Simulation summary

compound	symmetry	system	functional	remark	result	experimental value
olivine MnO₄P	-	P(2p3/2) photoemission peak	HSE06	-	BE relative to the VBM 130.28 eV	-
HgPd₆Th	P4/mmm	-	r2SCAN	-	C_abs/V of a small sphere in water (400–700 nm) 11 μm²/μm³; C_abs/V of a small sphere in water (700–1350 nm) 5.9 μm²/μm³	-
BrHgI	Cmc2₁	-	HSE06	-	calculated direct band gap 2.98 eV; calculated band gap in the presence of spin-orbit coupling 2.70 eV; calculated minimum direct band gap with spin-orbit coupling 2.72 eV	BrHgI (alloy, Cmc21): band gap 2.7 eV (approximate absorption edge from UV-vis diffuse reflectance)
CNbV₂	Cmcm	-	r2SCAN	-	shortest V–C distance 2.18 Å; shortest Nb–C distance 2.46 Å	-
Ca4Zn	I4/mmm	-	optB88-vdW	-	volume 35 Å^3/atom	-
SbSnZr	P4/nmm	-	r2SCAN	-	zz component of the Sb electric-field-gradient tensor in its principal axis system 5.38 ×10²¹ V/m²; quadrupole asymmetry parameter for antimony 0.00; Sb quadrupolar coupling constant C_Q (absolute value) 70.6 MHz; max. NQR freq. (Sb) 21.2 MHz	-
Ge₇SiSn₄	P3m1	-1% biaxial strain in the (0001) plane	r2SCAN	-	softest optical mode frequency at q = 0 (negative if unstable) 28.45 cm-1	-
As₂Se₃	P1̄	conduction-band electrons	HSE06 with spin–orbit coupling	-	maximum PF/τ at 300 K 7.6 ×10¹⁰ W/(m K² s); maximum PF/τ at 600 K 17 ×10¹⁰ W/(m K² s); maximum PF/τ at 900 K 22 ×10¹⁰ W/(m K² s)	-
CsKO₃Pb	Cmcm	-	r2SCAN	-	zz component of the Cs electric-field-gradient tensor in its principal axis system 12.6 ×10²¹ V/m²; quadrupole asymmetry parameter for cesium 0.42; Cs quadrupolar coupling constant C_Q (absolute value) 1.04 MHz; max. NQR freq. (Cs) 0.219 MHz; zz component of the K electric-field-gradient tensor in its principal axis system -1.71 ×10²¹ V/m²; quadrupole asymmetry parameter for potassium 0.57	-
Cs₃F₁₀OTe₂	I4/mmm	-	r2SCAN	-	effective mass of electrons in the (001) plane 21 m_0; electron effective mass along [001] 4.9 m_0	-
amorphous Al56Si16Y16B12 oxide	-	-	r2SCAN+rVV10	a learned potential made the glass	gravimetric density 3.408 g/cm^3; modulus of elasticity 123.236 GPa; mean number of nearest neighbours around a cation 4.693; bond length averaged over all bonds 1.871 Å; formation energy -3.219 eV per atom	-
SbC2N2F5	Cmcm	-	r2SCAN+rVV10	-	volumetric mass density 2.83 g/cm^3; decomposition energy (negative if stable) 334 meV per atom; cohesive energy (E_coh) 4.42 eV per atom	-